DFT results

When monoclinic diantimony pentoxide (Sb2O5) (C2/c, monoclinic) is calculated with optB86b-vdW, the formation energy is -1.35 eV/atom. When Sb2O5 (C2/c) is measured, the formation enthalpy is -971.9 kJ/mol (298 K).
When KHgBr3 (Pm-3m) is calculated with HSE06, the formation energy is -1.06 eV/atom. In experiments on KHgBr3 (phase not stated), the formation enthalpy is -550.2 kJ/mol.
We ran r²SCAN+rVV10 on Bi2S3 (P-3c1) and found that its formation energy is -0.41 eV/atom. In experiments on Bi2S3 (Pnma), the formation enthalpy is -143.2 kJ/mol.
When Ti5Rh (Cmmm) is calculated with r2SCAN, the formation energy is -0.27 eV/atom.
We ran r²SCAN+U on orthorhombic Ba1 Cl1 Co1 O2 (Cmcm, orthorhombic) and found that its formation energy is -2.12 eV/atom.
When orthorhombic Y2Ni5Ge3 (yttrium nickel germanide) (Cmc2_1, orthorhombic) is calculated with r2SCAN, the formation energy is -0.59 eV/atom.
When Nb2Mn3Al (P63/mmc) is calculated with r2SCAN, the formation energy is -0.19 eV/atom.
When tetragonal intermetallic Pd3Al (P4/mbm, tetragonal) is calculated with r2SCAN, the formation energy is -0.64 eV/atom.
We ran r²SCAN+rVV10 on orthorhombic Mg3MnSe4 (magnesium manganese selenide) (Pmn2_1, orthorhombic) and found that its formation energy is -1.31 eV/atom.
When hexagonal perovskite Ba5Ta4O15 is calculated with SCAN, the formation energy is -3.31 eV/atom.
When Ca8La8Fe8RhSn7O48 (P1) is calculated with r²SCAN+U, the formation energy is -2.65 eV/atom.
We ran r2SCAN on triclinic Ge1 Nb2 O5 (P1, triclinic) and found that its formation energy is -2.48 eV/atom.
When monoclinic K3Tl2InO6 (potassium thallium indium oxide) (C2/m, monoclinic) is calculated with MACE-MPA-0 (machine-learned potential), the formation energy is -1.35 eV/atom.
When monoclinic Br4 Cs2 O2 Pu1 (P2_1/c, monoclinic) is calculated with r²SCAN+rVV10, the formation energy is -2.09 eV/atom.
When monoclinic Au2 Hg1 Se1 Sn1 Te3 (Cm, monoclinic) is calculated with HSE06, the formation energy is -0.18 eV/atom.
We ran r2SCAN on RbY3S4 (P63/mmc) and found that its formation energy is -2.20 eV/atom.
When tetragonal intermetallic WCo2Cu (I4/mmm, tetragonal) is calculated with HSE06, the formation energy is 0.48 eV/atom.
When tetragonal As1 Sc4 Te3 (I4/mmm, tetragonal) is calculated with r²SCAN+rVV10, the formation energy is -1.38 eV/atom.
When orthorhombic intermetallic La3Co2Zn9 (Immm, orthorhombic) is calculated with r2SCAN, the formation energy is -0.24 eV/atom.
When LaCuSn (F-43m) is calculated with LDA, the formation energy is -0.61 eV/atom.
We ran r2SCAN on Al4SiO8 (C2/m) and found that its formation energy is -3.19 eV/atom.
We ran r2SCAN on monoclinic intermetallic Y2PtAg (P2_1/m, monoclinic) and found that its formation energy is -0.85 eV/atom.
When cubic triiron aluminide (Fe3Al) (Pm-3n, cubic) is calculated with PBEsol, the formation energy is -0.15 eV/atom. When Fe3Al (Fm-3m) is measured, the formation enthalpy is -78 kJ/mol (assessed experimental data).
When rhombohedral intermetallic Pt2PdIn4 (R-3m, rhombohedral) is calculated with r²SCAN+rVV10, the formation energy is -0.51 eV/atom.
We ran r2SCAN on ZrNbC (P3m1) (1 + 1 superlattice) and found that its formation energy is -0.64 eV/atom.
We ran r2SCAN on triclinic intermetallic Fe2Sn13 (P-1, triclinic) (remark: doubtful: it includes the strain energy of another functional's geometry) and found that its formation energy is 0.23 eV/atom.
We ran r2SCAN on triclinic Ge5 S28 Y12 (P1, triclinic) and found that its formation energy is -1.73 eV/atom.
When hexagonal WRuB4 (tungsten ruthenium boride) (P-6m2, hexagonal) is calculated with r2SCAN, the formation energy is -0.31 eV/atom.
When monoclinic Cl4 H1 In1 (C2/c, monoclinic) is calculated with r²SCAN+rVV10, the formation energy is -1.13 eV/atom.
We ran HSE06 on cubic CaVO3 (Pm-3m) and found that its formation energy is -2.78 eV/atom.
We ran r2SCAN on Mn3Si8B48 (Pm) and found that its formation energy is -0.06 eV/atom.
We ran r²SCAN+U on α-KMo2O2(PO4)(P2O7) and found that its formation energy is -2.35 eV/atom.